{"compound": "BP", "space_group": "P63/mmc", "system": "+1.5% biaxial strain in the (0001) plane, other dimensions held", "method": "rev-vdW-DF2", "theoretical bandgap energy [eV]": 0.66, "measured": "unstrained BP (zinc blende, F-43m): band gap 2.02 eV (single crystal, 298 K, indirect, photo-emf at Au contact)"}
{"compound": "tetragonal F4 La2 Sr1 Te2", "space_group": "I4/mmm", "system": "uniaxially strained by -1% along [001]", "method": "HSE12s", "theoretical bandgap energy [eV]": 1.32}
{"compound": "orthorhombic La1 Ni3 Y6", "space_group": "Cmc2₁", "method": "DFT (r2SCAN)", "theoretical bandgap energy [eV]": 0.00}
{"compound": "cubic As1 Yb1", "space_group": "Fm-3m", "method": "DFT (LDA)", "theoretical bandgap energy [eV]": 0.00, "measured": "band gap 0 eV (a metal, no gap)"}
{"compound": "trigonal La1 O6 Sc1 W1", "space_group": "P312", "system": "using the LaAlWO₆ cell parameters", "method": "hybrid DFT (HSE06)", "theoretical bandgap energy [eV]": 4.83}
{"compound": "triclinic C₂₄H₁₈CuN₈O₂", "space_group": "P-1", "method": "hybrid DFT (HSE06)", "theoretical bandgap energy [eV]": 2.70}
{"compound": "monoclinic VCl₂·2H₂O", "space_group": "C2/m", "method": "hybrid DFT (HSE06)", "theoretical bandgap energy [eV]": 4.18}
{"compound": "trigonal Br6 Cs1 Ge1 Sb1", "space_group": "P312", "method": "r2SCAN+rVV10", "theoretical bandgap energy [eV]": 2.99}
{"compound": "monoclinic C₆H₆BrCuNO₄", "space_group": "P2₁/c", "method": "hybrid DFT (HSE06)", "theoretical bandgap energy [eV]": 3.39}
{"compound": "CsTlSc2Br8", "space_group": "R-3", "method": "hybrid DFT (HSE06)", "theoretical bandgap energy [eV]": 4.67}
{"compound": "orthorhombic Ge1 Li2 O3", "space_group": "Cmc2₁", "method": "mBJ", "theoretical bandgap energy [eV]": 5.88, "measured": "optical gap 6.0 eV"}
{"compound": "tetragonal Al5 Ti4 Zn1", "space_group": "P4/m", "method": "DFT (r2SCAN)", "theoretical bandgap energy [eV]": 0.00}
{"compound": "Zr6WPt", "space_group": "I4/mmm", "system": "-0.8% uniaxial strain along [110]", "method": "hybrid DFT (HSE06)", "theoretical bandgap energy [eV]": 0.00}
{"compound": "monoclinic ordered Rb₁.₅Li₀.₅USe₃", "space_group": "C2/m", "method": "hybrid DFT (HSE06)", "theoretical bandgap energy [eV]": 2.13}
{"compound": "(10-10)-oriented trigonal La1 N2 V1 surface", "space_group": "P3₁21", "system": "16.0 Å thick film", "method": "hybrid DFT (HSE06)", "theoretical bandgap energy [eV]": 0.00}
{"compound": "orthorhombic Al1 O3 Y1", "space_group": "Imma", "method": "DFT (r2SCAN)", "theoretical bandgap energy [eV]": 4.95}